crystal  space group  system  measured  method  remark  result
cubic trisodium antimonide  #225  uniaxial strain ∥ [001]: +0.5%  unstrained Na3Sb (P63/mmc): volume 29.48 Å³/atom (diffraction)  GGA-PBEsol  -  atomic volume 25.7 Å³/atom
Hg2MgSe2S  #36  -  -  HSE06 with spin-orbit coupling where it matters, averaged at 300 K, over all directions  -  average hole effective mass (HSE06) 0.91 m_e
bixbyite In2O3  Ia-3  Ge on In's site next to Mo on In's site  -  r²SCAN  -  (+4/+3) level relative to the valence band maximum 0.84 eV
GaCoEr  #62  -  -  r²SCAN  -  Ga 4p orbital occupancy per atom 2.5; E_F-referenced center of mass of the occupied Ga 4p partial DOS -2.48 eV
NaSrAsO4  Pnma  -  -  r²SCAN  -  E(VB) − E(VB−1) 0.00 eV
dolomite (calcium magnesium dicarbonate)  -  -  formation enthalpy -557.29 kcal/mol (298 K)  BEEF-vdW, with its ensemble's spread  -  E_f -2.19 eV per atom
Ti2InSe4  #227  double counting: fixed, bands: pbesol, kelvin: 600  -  PBEsol+DMFT at 600 K with a fixed double counting  -  minimum of the magnetic-ion character at the VBM and at the CBM (DMFT, 0 if gapless or if the gap is set by a wide band) 0.00 %
S2I2O11  P21/c  -  -  r²SCAN+rVV10  -  shortest S–O distance 1.43 angstrom; shortest I–O distance 1.75 angstrom
C4H4O2  #2  external pressure of 2 GPa  -  MN15-L  doubtful  hole eff. mass (directional harmonic avg.) 2.682 m_e
CrBO3  R-3c  -  -  r²SCAN+U  -  1D u_rms(Cr) at 0 K 0.035 angstrom; 1D u_rms(B) at 0 K 0.049 angstrom; 1D u_rms(O) at 0 K 0.050 angstrom
GaAuGe  #216  -  -  r²SCAN  -  shortest Au–Ga distance 2.67 angstrom; shortest Au–Ge distance 2.67 angstrom
NiCu3Ca2As4  #115  neutral Cu on the Ca site (CuCa), 30-site supercell  -  LDA  -  DOS within ~0.4 eV of E_F 0.397 states/eV per atom
GaZn3AgS5  #1  -  -  r²SCAN+rVV10  -  mass density 4.41 g/cm³; energy relative to competing phases 13 meV/atom; E_coh 3.48 eV per atom
CuAuZn3  P21/m  -  -  r²SCAN  -  Cu 3d orbital occupancy per atom 9.8; E_F-referenced center of mass of the occupied Cu 3d partial DOS -3.43 eV; Au 5d orbital occupancy per atom 9.8; E_F-referenced center of mass of the occupied Au 5d partial DOS -5.03 eV; Zn 3d orbital occupancy per atom 10; E_F-referenced center of mass of the occupied Zn 3d partial DOS -7.84 eV
FeMgSb4O12  #65  double counting: following, bands: pbesol, kelvin: 600  -  PBEsol+DMFT at 600 K  -  minimum of the magnetic-ion character at the VBM and at the CBM (DMFT, 0 if gapless or if the gap is set by a wide band) 4 %
BiPd6Sc12  #204  -  -  r²SCAN  -  average Sc Bader charge 1.23 e; average Pd Bader charge -2.10 e; average Bi Bader charge -2.17 e
Ir4Rh3Fe  #12  -  -  r²SCAN  -  Fe 3d contribution to N(E_F) in states per eV per Fe atom 0.69; Rh 4d contribution to N(E_F) in states per eV per Rh atom 1.08; Ir 5d contribution to N(E_F) in states per eV per Ir atom 0.86
ScCuCaTe3  #11  electrons in the conduction band  -  HSE06 with spin–orbit coupling  -  Seebeck coefficient at 600 K and a carrier concentration of 1e+18 cm⁻³ -525 uV/K; Seebeck coefficient at 600 K and a carrier concentration of 1e+19 cm⁻³ -330 uV/K; Seebeck coefficient at 600 K and a carrier concentration of 1e+20 cm⁻³ -138 uV/K; Seebeck coefficient at 600 K and a carrier concentration of 1e+21 cm⁻³ -38 uV/K
Ti2Fe4O9  #1  -  -  derived from the RPA on the spins' coupling (on r²SCAN+U's orbitals)  -  RPA energy of the ferromagnetic state relative to the most stable antiparallel order 124 meV per magnetic atom
CuAuBa2  #160  -  -  HSE  -  softest optical mode frequency at q = 0 (negative if unstable) 48.08 cm⁻¹
Fe2Mn5  #15  -  -  r²SCAN  -  logarithmic volume derivative of the magnetic moment 0.79; bulk modulus −V(∂P/∂V) 90.8 GPa
MgNiIrGa  F-43m  -  -  r²SCAN  -  shortest Mg–Ir distance 2.59 angstrom; shortest Mg–Ni distance 2.59 angstrom; shortest Ni–Ga distance 2.59 angstrom
U3Rb4Se10  #139  -  -  r²SCAN+rVV10  -  absolute value of the spin moment μ_S at the U site (SOC included) 1.14 Bohr magnetons
La2PdCuZn4  Amm2  -  -  vdW-DF2  -  atomic volume 22.1 Å³/atom